Computed values

antiperovskite Ca3SbN
functional: r²SCAN, harmonic
ratio of upper to lower edge energy of the lowest-energy phonon gap with the r2SCAN meta-GGA (taken as 1 if gapless): 1
phonon zero-point energy computed with the r2SCAN functional: 38.0 meV/atom
S_vib(298 K, r2SCAN): 151.0 J/(mol K)

IrAc2LiO6 in P21/c
functional: DFT-r2SCAN
energy above the ground-state hull: 0.0 meV/atom
cohesive energy: 5.87 eV per atom
total DOS at the Fermi energy: 0.15 per eV per atom
bare linear specific-heat coefficient γb: 3.6 mJ/(mol K²)
crystallographic density Dx: 9.77 g cm⁻³
DFT+SOC formation energy: -2.595 eV per atom

MnHoSi in Pnma
functional: DFT-r2SCAN
energy above the ground-state hull: 0.0 meV/atom
total DOS at the Fermi energy: 0.75 per eV per atom
bare linear specific-heat coefficient γb: 5.31 mJ/(mol K²)
crystallographic density Dx: 7.33 g cm⁻³
net magnetic moment excluding 4f moments: 0.00 μB per formula unit

GdNiBi in F-43m
functional: DFT-r2SCAN
vib. entropy (50 K): 16.2 J/(mol K)
vib. entropy (100 K): 48.3 J/(mol K)
vib. entropy (200 K): 93.9 J/(mol K)
vib. entropy (298 K): 122.4 J/(mol K)
vib. entropy (600 K): 174.0 J/(mol K)
vib. entropy (1000 K): 212.1 J/(mol K)

Ni2MoV in P4/mmm
functional: DFT-r2SCAN
energy above the ground-state hull: 98 meV/atom
cohesive energy: 4.99 eV per atom
total DOS at the Fermi energy: 0.70 per eV per atom
bare linear specific-heat coefficient γb: 6.60 mJ/(mol K²)
crystallographic density Dx: 8.97 g cm⁻³

Zn4RuSc2 in P4/nmm
functional: DFT-r2SCAN
energy above the ground-state hull: 0.0 meV/atom
cohesive energy: 3.33 eV per atom
total DOS at the Fermi energy: 0.12 per eV per atom
bare linear specific-heat coefficient γb: 2.03 mJ/(mol K²)
crystallographic density Dx: 6.72 g cm⁻³

Ga2Pt2Hf in Pmmn
functional: DFT-r2SCAN
energy above the ground-state hull: 90 meV/atom
cohesive energy: 5.52 eV per atom
total DOS at the Fermi energy: 0.42 per eV per atom
bare linear specific-heat coefficient γb: 4.90 mJ/(mol K²)
crystallographic density Dx: 13.17 g cm⁻³
DFT+SOC formation energy: -0.829 eV per atom

MoPbSe3Te in Pm
functional: PBEsol+DMFT
electronic specific heat coefficient Cel/T: 9.084 mJ/(mol K²)

Cu4Pd3Mn in Immm
functional: DFT-r2SCAN
energy above the ground-state hull: 16 meV/atom
cohesive energy: 4.11 eV per atom
total DOS at the Fermi energy: 0.27 per eV per atom
bare linear specific-heat coefficient γb: 5.20 mJ/(mol K²)
crystallographic density Dx: 9.87 g cm⁻³

Heusler AlCo2Nb in Fm-3m, -1% [001] uniaxial strain
functional: PBEsol+DMFT
electronic specific heat coefficient Cel/T: 25.612 mJ/(mol K²)

Zn2CuY2 in Immm
functional: DFT-r2SCAN
energy above the ground-state hull: 85 meV/atom
cohesive energy: 3.30 eV per atom
total DOS at the Fermi energy: 0.80 per eV per atom
bare linear specific-heat coefficient γb: 9.45 mJ/(mol K²)
crystallographic density Dx: 6.07 g cm⁻³

In4Pt in P4/mmm
functional: DFT-r2SCAN
energy above the ground-state hull: 44 meV/atom
cohesive energy: 3.38 eV per atom
total DOS at the Fermi energy: 0.43 per eV per atom
bare linear specific-heat coefficient γb: 5.00 mJ/(mol K²)
crystallographic density Dx: 8.76 g cm⁻³
DFT+SOC formation energy: -0.321 eV per atom

Pd6GaBi in P4/mmm
functional: DFT-r2SCAN
energy above the ground-state hull: 7 meV/atom
cohesive energy: 4.08 eV per atom
total DOS at the Fermi energy: 0.27 per eV per atom
bare linear specific-heat coefficient γb: 5.04 mJ/(mol K²)
crystallographic density Dx: 11.97 g cm⁻³
DFT+SOC formation energy: -0.338 eV per atom

TaMgLu2O5N in P21
functional: r²SCAN, harmonic, at constant volume
harmonic vibrational heat capacity at 298 K calculated with r2SCAN: 192 J/(mol K)

CsHgPu2Cl8 in P2/m
functional: r²SCAN+rVV10
energy above the ground-state hull: 171 meV/atom
cohesive energy: 3.65 eV per atom
total DOS at the Fermi energy: 0.89 per eV per atom
bare linear specific-heat coefficient γb: 25.1 mJ/(mol K²)
crystallographic density Dx: 4.52 g cm⁻³
DFT+SOC formation energy: -2.025 eV per atom

Ga2InCo4Ru in I4/mmm
functional: PBEsol+DMFT
electronic specific heat coefficient Cel/T: 27.504 mJ/(mol K²)

Rh15MnCr4 in P4/mmm
functional: DFT-r2SCAN
energy above the ground-state hull: 3 meV/atom
cohesive energy: 5.11 eV per atom
total DOS at the Fermi energy: 1.06 per eV per atom
bare linear specific-heat coefficient γb: 49.8 mJ/(mol K²)
crystallographic density Dx: 11.02 g cm⁻³

MoTaSi in P-62m
functional: PBEsol+DMFT
electronic specific heat coefficient Cel/T: 2.439 mJ/(mol K²)

C40 NbGe2
functional: PBEsol+DMFT
electronic specific heat coefficient Cel/T: 4.029 mJ/(mol K²)
observed: Sommerfeld coefficient = 7.35 mJ/(mol K²) (by heat capacity, on a single crystal)

MoTiN in P4/nmm
functional: PBEsol+DMFT
electronic specific heat coefficient Cel/T: 3.783 mJ/(mol K²)

La4N2Se3 in C2/c
functional: r²SCAN+rVV10
vib. entropy (50 K): 38.7 J/(mol K)
vib. entropy (100 K): 114.3 J/(mol K)
vib. entropy (200 K): 229.5 J/(mol K)
vib. entropy (298 K): 308.7 J/(mol K)
vib. entropy (600 K): 458.1 J/(mol K)
vib. entropy (1000 K): 570.6 J/(mol K)

Ti3Te in Pm-3n
functional: PBEsol+DMFT
electronic specific heat coefficient Cel/T: 18.128 mJ/(mol K²)

Nb3ZrO6 in R-3
functional: DFT-r2SCAN
vib. entropy (50 K): 7 J/(mol K)
vib. entropy (100 K): 33 J/(mol K)
vib. entropy (200 K): 107 J/(mol K)
vib. entropy (298 K): 176 J/(mol K)
vib. entropy (600 K): 326 J/(mol K)
vib. entropy (1000 K): 448 J/(mol K)

K4Cu3Cl10 in I4/mmm
functional: r²SCAN+U
energy above the ground-state hull: 49 meV/atom
total DOS at the Fermi energy: 0.15 per eV per atom
bare linear specific-heat coefficient γb: 6.1 mJ/(mol K²)
crystallographic density Dx: 2.88 g cm⁻³